Simulation summary

| Formula | Space group | Case | measured | Theory | Result |
|---|---|---|---|---|---|
| Sr2Sn3O8 | P6_3mc | - | - | DFT-r2SCAN | elastic constant (C11) 183 GPa; elastic constant (C12) 96.2 GPa; elastic constant (C13) 73.3 GPa; elastic constant (C33) 134 GPa; elastic constant (C44) 17.4 GPa |
| RuGaF6 | R-3 | - | - | DFT-HSE06 | net magnetic moment 0.12 μB per atom |
| Cr2Ti3Nb(PO4)6 | P1 | - | - | DFT-HSE06 | sizes of the largest moments within atomic spheres (Cr) 3.25 μB; sizes of the largest moments within atomic spheres (Ti) 0.70 μB |
| epsilon-FeO(OH) | Pmn21 | - | volume 8.19 Å³/atom (diffraction) | r2SCAN+U | volume 8.3 Å³ per atom |
| KCuUSe3 | Cmcm | - | - | r2SCAN+rVV10 shifted to the HSE06 gap | computed onset above band gap 0.25 eV; onset of direct absorption at 10 per μm 2.42 eV; direct absorption at 589 nm 0.00 per μm; efficiency of an ideal solar cell 0.5 μm thick by direct absorption 14.7 % |
| Rh2Cu | P-3m1 | - | - | DFT-r2SCAN | volume 13.1 Å³ per atom |
| BiZrO4 | P-1 | at 300 K | - | DFT-r2SCAN | median free path (heat carriers) 20 nm; median speed (heat carriers) 2.4 km/s; median lifetime (heat carriers) 8.0 ps |
| YNiRuGe2 | I-4m2 | - | - | DFT-r2SCAN | formation energy -0.69 eV per atom |
| orthorhombic sodium pentasulfide (011) on a cubic zinc sulfide (110) substrate | - | - | - | r2SCAN+rVV10 with HSE06 band edges | valence offset (film less substrate) 0.90 eV; conduction offset (film less substrate) 0.28 eV |
| In3Se4 | R-3m | at 2 GPa | - | rVV10 | density of states within about 0.2 eV of the Fermi level 0.185 states/eV per atom |
| Sc2Cu2Bi | P4/mbm | V_Bi⁰, 30-atom simulation cell | - | DFT-r2SCAN | density of states within about 0.4 eV of the Fermi level 0.578 states/eV per atom |
| monoclinic zirconium trisulfide (001) covered by cubic antiperovskite Sr3BiN(110) | - | - | - | r2SCAN+rVV10 | work of separation 1.03 J/m²; shortest distance across 2.98 Å; interface dipole -3.07 eV |
| Ga-terminated Ti2GaC(0001)/molybdenum(110) interface | - | - | - | r2SCAN+rVV10 | work of separation 4.09 J/m²; work of adhesion (at most twice the metal's surface energy) 4.09 J/m²; contact angle 78 degrees; spacing 2.20 Å |
| HgGeSe | Pmn2_1 | - | - | HSE06 with spin–orbit coupling | undoped Seebeck coefficient (a, 300 K) -621 μV/K; undoped Seebeck coefficient (a, 600 K) -362 μV/K; undoped Seebeck coefficient (a, 900 K) -272 μV/K; undoped Seebeck coefficient (b, 300 K) 40 μV/K; undoped Seebeck coefficient (b, 600 K) 55 μV/K; undoped Seebeck coefficient (b, 900 K) 48 μV/K |
| Sr3Mo2N6 | Imm2 | - | - | DFT-r2SCAN | refractive indices for light polarised (along a) 2.830; refractive indices for light polarised (along b) 2.306; refractive indices for light polarised (along c) 2.421 |
| YMnCo3B | P6/mmm | - | - | DFT-r2SCAN | nearest neighbours (Co–B) 2.05 Å; nearest neighbours (Mn–Co) 2.51 Å; nearest neighbours (Y–Co) 2.92 Å; nearest neighbours (Y–Mn) 2.94 Å |
| BaMgPdZn | R3m | - | - | DFT-r2SCAN | bulk modulus 41 GPa |
| SrInSn2 | P4/mmm | Sn-119 Moessbauer spectrometry | - | DFT-r2SCAN | isomer shift against CaSnO3 or SnO2 (Sn) 2.36 mm/s; quadrupole splitting (Sn) 0.46 mm/s; field gradient Vzz (Sn) -5.57 ×10²¹ V/m²; field gradient's asymmetry (Sn) 0.00 |
| Ni2FeF7 | C2/c | - | - | r2SCAN+U | volume 11.3 Å³ per atom |
| Sr4SbNTe | Cmcm | - | - | HSE06 with spin–orbit coupling | undoped Seebeck coefficient (600 K) -222 μV/K; undoped Seebeck coefficient (900 K) -169 μV/K |
| YbMg2Sb2 | P-3m1 | n-type conduction | - | HSE06 with spin–orbit coupling | Seebeck coefficient at 300 K (doping 1e+18 per cm³) -467 μV/K; Seebeck coefficient at 300 K (doping 1e+19 per cm³) -273 μV/K; Seebeck coefficient at 300 K (doping 1e+20 per cm³) -109 μV/K; Seebeck coefficient at 300 K (doping 1e+21 per cm³) -30 μV/K |
| ScIn2YN4 | R3m | - | - | DFT-PBEsol | density 6.912 g/cm³; mean distance to the nearest neighbour 2.307 Å; lattice constant a 3.309 Å; lattice constant c 31.88 Å; mean distance from the Y site to its 6 nearest neighbours 2.366 Å |
| TiMoCu | P4/nmm | - | - | DFT-r2SCAN | elastic constant (C11) 308 GPa; elastic constant (C12) 136 GPa; elastic constant (C13) 114 GPa; elastic constant (C33) 307 GPa; elastic constant (C44) 78.8 GPa; elastic constant (C66) 93.2 GPa |
| TaW3Mo4 | Pmmm | (100) in-plane biaxial strain of +1.5%, no out-of-plane cell relaxation | - | DFT-r2SCAN | density of states within about 0.2 eV of the Fermi level 0.499 states/eV per atom; energy relative to the unstrained cell 14.78 meV/atom; mean in-plane stress, positive in tension 9.348 GPa |
| AgGaCr2O8 | P-3 | - | - | DFT-r2SCAN | field gradient Vzz (Cr) -0.143 ×10²¹ V/m²; field gradient's asymmetry (Cr) 0.00; quadrupole coupling size (Cr) 0.518 MHz; highest NQR line (Cr) 0.259 MHz |
| GaCrSnO6 | P4_2nm | (1 0 0) face, terminated by 3 O over GaCrSn | - | DFT-r2SCAN | moment within spheres of topmost atoms (Cr) 0.02 μB |
| Sn5TeSe4 | C2/m | - | - | HSE06 with spin–orbit coupling | undoped Seebeck coefficient (best conducting, 300 K) -81 μV/K; undoped Seebeck coefficient (best conducting, 600 K) -26 μV/K; undoped Seebeck coefficient (best conducting, 900 K) 1 μV/K; undoped Seebeck coefficient (second, 300 K) -77 μV/K; undoped Seebeck coefficient (second, 600 K) -28 μV/K; undoped Seebeck coefficient (second, 900 K) 11 μV/K |
| Na6Ni3MnSb2O12 | P2 | - | - | r2SCAN+U | mean electron effective mass 0.40 electron masses |
| Mn2FeGe3 | Cmmm | - | - | DFT-r2SCAN | shear modulus 84 GPa; Young's modulus 206 GPa |
| potassium oxalate (K2C2O4) | Pbam | - | formation enthalpy -1347 kJ/mol (powder, 298.15 K, solution calorimetry) | DFT-r2SCAN | formation energy -1.68 eV per atom |
| HfTi4Rh | C2/m | - | - | DFT-r2SCAN | resistivity times mean free path along worst axis 25.9 ×10⁻¹⁶ Ω m² |
| ScMgZn2 | Fm-3m | - | - | DFT-r2SCAN | mean Bader basin volume (Sc) 12.3 Å³; mean Bader basin volume (Mg) 6.2 Å³; mean Bader basin volume (Zn) 25.7 Å³ |